Calculated properties

r²SCAN+rVV10 gives silicon barium oxynitride glass (Ba/(Si+Ba) = 0.28, N/(N+O) = 0.4) (remark: a learned potential made the glass) a high-frequency dielectric constant ε∞ of 3.19 and a static permittivity εs of 10.9.
r2SCAN gives Al₂CoPd (P4/mmm) an unscreened plasma frequency of 6.45 eV, an rms electron group velocity at EF of 8.82 ×10⁵ m/s, a resistivity–mean free path product (ρλ) of 10.8 ×10⁻¹⁶ Ω m², a minimum plasma frequency of 5.56 eV, a maximum plasma frequency of 6.85 eV and a ρλ along the most favorable axis of 9.54 ×10⁻¹⁶ Ω m².
r2SCAN predicts that Ca₂Ni₇Rh₃ (P6/mmm) (remark: the magnetic order is undecided) has a total magnetic moment per atom of 0.00 μB per atom.
r²SCAN with spin–orbit coupling predicts that FeMg₃Pd₁₂ (P4/mmm) has a magnetic anisotropy constant K of -0.17 MJ/m³, an anisotropy energy E_ani of -0.25 meV per magnetic atom and a spin part of the magnetisation of 0.23 T.
HSE06 predicts that Ba3Zn2P4 (C2/m) has a calculated direct gap Eg^dir of 0.35 eV, a D_calc of 4.75 g/cc and an E_hull (compound itself excluded from the hull) of 5 meV per atom.
r²SCAN+rVV10 predicts that Ga₂Mg₂S₄Se (P3̄m1) has an rms vibrational amplitude of magnesium along a single axis at T = 298 K of 0.106 Å, an rms vibrational amplitude of gallium along a single axis at T = 298 K of 0.096 Å, an rms vibrational amplitude of selenium along a single axis at T = 298 K of 0.091 Å and an rms vibrational amplitude of sulfur along a single axis at T = 298 K of 0.097 Å.
r2SCAN gives AsBiIr (P2₁/c) an As 4s electron count per atom (filled states) of 1.7, a VBM-referenced center of mass of the occupied As 4s partial DOS of -11.46 eV, an As 4p electron count per atom (filled states) of 3.4 and a VBM-referenced center of mass of the occupied As 4p partial DOS of -3.89 eV.
PBEsol predicts that TiMoNiAl (F-43m) (remark: without LO-TO splitting) has a highest optical phonon frequency at Γ of 324 cm^-1.
r²SCAN+U predicts that CoMgMnO₄ (P2/m) has a Néel temperature TN of 29 K, a magnetic ordering temperature in the mean-field approximation of 102 K and a Weiss temperature of 23 K.
HSE06 predicts that CSTi₂ (P6₃/mmc) has an elastic stiffness constant C33 of 400 GPa, an elastic stiffness constant C44 of 175 GPa and an elastic stiffness constant C66 of 127 GPa.
revTPSS predicts that CuHgO₆Se₂ (P2₁/c) has a cell volume per atom of 15.1 Å³/atom. Measurements on it find a volume of 14.51 Å³/atom (293 K, diffraction).
r²SCAN+rVV10 predicts that Br₃Eu₂SbSr (P4/mmm) has a Sr 4d contribution to N(EF) in states per eV per Sr atom of 0.003, a Eu 5d contribution to N(EF) in states per eV per Eu atom of 0.005, a Eu 4f contribution to N(EF) in states per eV per Eu atom of 0.044, a Sb 5s contribution to N(EF) in states per eV per Sb atom of 0.00, a Sb 5p contribution to N(EF) in states per eV per Sb atom of 0.009 and a Br 4p contribution to N(EF) in states per eV per Br atom of 0.001.
HSE06 gives CsF₆NaSe (P312) a calculated VBM–CBM gap of 5.80 eV.
r2SCAN gives ZnZr₇ (Fm3̄m) an unscreened plasma frequency of 3.86 eV, an rms electron group velocity at EF of 2.83 ×10⁵ m/s and a resistivity–mean free path product (ρλ) of 10.4 ×10⁻¹⁶ Ω m².
r²SCAN+U predicts that O₆TaV₂ (Amm2) has a bandgap pressure coefficient αP of -20.9 meV/GPa, a calculated dE_g/d ln V of 4.43 eV, a calculated change in the smallest direct energy gap per unit volumetric strain of 4.43 eV, a logarithmic derivative of the magnetic moment with respect to volume of 0.23 and a bulk modulus B of 212 GPa.
r2SCAN predicts that ZnIn2GeN4 (I-4) has a D_calc of 6.59 g/cc, an E_hull (compound itself excluded from the hull) of 34 meV per atom and a cohesive energy of 3.83 eV per atom.